Simulation summary

Zn2SiO4 [Cmmm, no. 65] / DFT-PBEsol / volume per atom: 9.6 Å³/atom; vs expt.: Zn2SiO4 (R-3): volume = 12.42 Å³/atom (diffraction)
ZrGe5N8 [I-4, no. 82] / DFT-PBEsol / volume per atom: 12.0 Å³/atom
AlPb2TlF8 [P-1, no. 2] / DFT-r2SCAN / volume per atom: 15.8 Å³/atom
Heusler GaHfNi2 / optB88-vdW / volume per atom: 14.0 Å³/atom; vs expt.: volume = 13.81 Å³/atom (diffraction)
Fe2OF3 [Cm, no. 8] / r²SCAN+U / volume per atom: 11.7 Å³/atom
Sr2HfSnO6 [P21/c] / DFT-r2SCAN / volume per atom: 13.4 Å³/atom
Ta7BiSr12O32 [P1, no. 1] / DFT-HSE06 / volume per atom: 15.6 Å³/atom
Na5Rb2O2Cl3 [I4/mmm, no. 139] / DFT-r2SCAN / volume per atom: 22.1 Å³/atom
IrFeY [P4_122, no. 91] / DFT-r2SCAN / volume per atom: 17.3 Å³/atom
Co2BiRbCl8 [R-3, no. 148] / r²SCAN+U+rVV10 / volume per atom: 26.8 Å³/atom
ordered Cs0.5Rb1.5MgI4 [Pm, no. 6] / r²SCAN+rVV10 / volume per atom: 45.1 Å³/atom
RhV [Pm-3m, no. 221] / BLYP / volume per atom: 14.8 Å³/atom; vs expt.: RhV (P4/mmm): volume = 13.58 Å³/atom (diffraction)
Nb2V2Pt [P2/m] / DFT-PBEsol / volume per atom: 15.1 Å³/atom
Ni4Cr [I4/m, no. 87] / DFT-r2SCAN / volume per atom: 10.5 Å³/atom
Al2Zr [P6/mmm, no. 191], -1.5% [1-100] uniaxial strain / DFT-HSE06 / volume per atom: 17.8 Å³/atom
KBiTi2O6 [Pmm2] / DFT-r2SCAN / volume per atom: 13.1 Å³/atom
Ca4SbAsO [I4mm, no. 107] / DFT-r2SCAN / volume per atom: 24.3 Å³/atom
ordered CdTe0.5S0.5 [I-42d, no. 122] / r²SCAN+rVV10 / volume per atom: 29.4 Å³/atom
MgYCu2 [Fm-3m] / HISS / volume per atom: 18.7 Å³/atom
AgHg3 [Cmmm, no. 65] / DFT-r2SCAN / volume per atom: 22.3 Å³/atom
SnHgK2Te4 [I-42m, no. 121] / DFT (LDA) / volume per atom: 31.1 Å³/atom
K2LiSbI6 [R3] / r²SCAN+rVV10 / volume per atom: 39.6 Å³/atom
Al3Ga2InAs6 [P3m1, no. 156] / DFT-HSE06 / volume per atom: 23.8 Å³/atom
FeK2Br4 [P-1, no. 2] / r²SCAN+U+rVV10 / volume per atom: 32.5 Å³/atom